DFT results

[r²SCAN+SOC] (1 1 0)-oriented Cs3BAs2 surface (space group C2/c), t_film = 13.5 Å (remark: doubtful: it includes the strain energy of another functional's geometry): surface energy γ = 0.19 J m⁻²
[PBEsol] K2ZnSi2O6 (space group C222_1), point defect S_O (site 4 of 4), on 1 of 24 sublattice sites: substitutional energy = 2.69 eV
[the study of a defect (r²SCAN, against HSE06's band edges)] ordered Ga0.5Al0.5Sb (space group R3m), point defect Mg_Ga: defect formation energy E_f (EF at midgap, most favorable chemical potentials) = 0.38 eV, defect formation energy at mid-gap on the lowest-energy site under the most favorable growth conditions = 0.38 eV
[r²SCAN+rVV10] P-3m1 NiTe2(0001) on a P-3m1 BaMg2P2(0001) substrate: shortest nearest-neighbour distance across the interface = 2.74 Å, interfacial dipole energy = 0.98 eV
[PBEsol] Hf2Mo3Cr (space group R-3m), point defect Fe_Cr, on 1 of 4 sublattice sites: N(E) within ~0.4 eV of EF = 0.685 states/eV per atom, spin polarization ratio near the Fermi energy = 3.13 %, net spin magnetic moment per cell = 0.502 μB, maximum site-projected spin moment = 0.658 μB
[r²SCAN] Al4As3Sb (space group Pmm2), +1% biaxial strain in the (001) plane (remark: without LO-TO splitting): top zone-centre optical mode = 374 1/cm
[G0W0+BSE] PbAl2ZrO6 (space group R32): lowest direct exciton binding energy = 0.545 eV, photon energy of the first optically allowed exciton resonance = 3.893 eV, index of refraction at 589 nm (excitons included) = 2.311
[r²SCAN+rVV10 with HSE06 band edges] Fddd Ag2SeO4(011) with a Pnnm In4Se3(010) overlayer: hole barrier from In4Se3 into Ag2SeO4 = 1.90 eV, electron barrier from Ag2SeO4 into In4Se3 = 0.49 eV
[r²SCAN] Sc5Co2AuIn2 (space group P4/mbm): NN Sc–Co separation = 2.50 Å, NN Sc–Au separation = 2.89 Å, NN Co–In separation = 3.02 Å
[r²SCAN+rVV10] (0 1 0)-oriented TiWO4 surface (space group Cmmm): surface energy γ = 1.32 J m⁻²
[r²SCAN+D3(BJ)] As2OS2 (space group P1), sheet, 1 layer: cleavage energy Ecl = 0.32 J m⁻²
[r²SCAN] MoNi2Pt2 (space group C2/m): intraband plasma frequency = 3.75 eV, r.m.s. Fermi speed = 3.05 ×10⁵ m/s, ρ0 × λ = 12.0 ×10⁻¹⁶ Ω m², minimum plasma frequency = 3.13 eV, highest plasma frequency ωp in any direction = 4.14 eV, electrical resistivity times electron mean free path (ρ·λ) for transport along the best axis = 9.96 ×10⁻¹⁶ Ω m²
[r²SCAN] ZrGeTe (space group P4/nmm): dimensionless electron–phonon coupling (EPC) strength λ = 0.19, relative contribution of the three lowest phonon branches to λ = 18 %, superconducting transition temperature = 0.00 K, superconducting Tc from anisotropic theory = 0.00 K, phonon-enhanced Sommerfeld coefficient = 1.8 mJ/(K² mol of formula units), N_↑(EF) + N_↓(EF) = 0.21 per eV per atom
[r²SCAN] EuMgSi (space group Pnma): magnetic moment at the Eu site = 6.83 μB, magnetic moment at the Si site = -0.11 μB; vs measured: ordered moment = 6.74 μB (for Eu, 5.5 K, neutron powder diffraction)
[r²SCAN+rVV10] CrTeCl (space group Pmmn) (remark: the magnetic order is undecided): largest site-resolved magnetic moment = 2.99 μB, Js = 0.50 T, magnitude of the spin polarization at the Fermi level = 68 %, lowest energy among non-FM spin configurations, referenced to FM = 1 meV per magnetic atom
[r²SCAN] Zr2MnNiPt2Sb3 (space group Imm2): bulk modulus B = 126 GPa
[r²SCAN] Y2Nb4Al3C3 (space group C2/c): electron occupation of the 2p subshell per carbon atom = 3.1, EF-referenced center of mass of the occupied C 2p partial DOS = -3.83 eV
[r²SCAN+rVV10] CaMg5Sb4 (space group P-3m1): heat of formation = -0.68 eV per atom
[r²SCAN+rVV10] LaSe2Br2 (space group P-1): cell volume per atom = 32.3 Å^3/atom
[r²SCAN] HfTa2Nb (space group Immm): intraband plasma frequency = 6.11 eV, r.m.s. Fermi speed = 4.37 ×10⁵ m/s, ρ0 × λ = 6.20 ×10⁻¹⁶ Ω m², minimum plasma frequency = 5.50 eV, highest plasma frequency ωp in any direction = 7.06 eV, electrical resistivity times electron mean free path (ρ·λ) for transport along the best axis = 4.46 ×10⁻¹⁶ Ω m²
[r²SCAN] Au6ZnGe (space group I4/mmm): mean ε2 over 800–2500 nm (interband only, no Drude term) = 54
[PBEsol] Cs6TaNbS8 (space group P-43m): orientationally averaged effective hole mass (harmonic average) = 2.036 m₀, median photon energy of the optical transitions = 6.040 eV
[r²SCAN+rVV10] Fm-3m NbN(100) on I-42d CuAlSe2(110) (remark: this method failed a lab check: work of separation): work of separation per unit area = 0.98 J m⁻²
[r²SCAN] BaMg3In2 (space group P63/mmc): mean ε2 over 800–2500 nm (interband only, no Drude term) = 34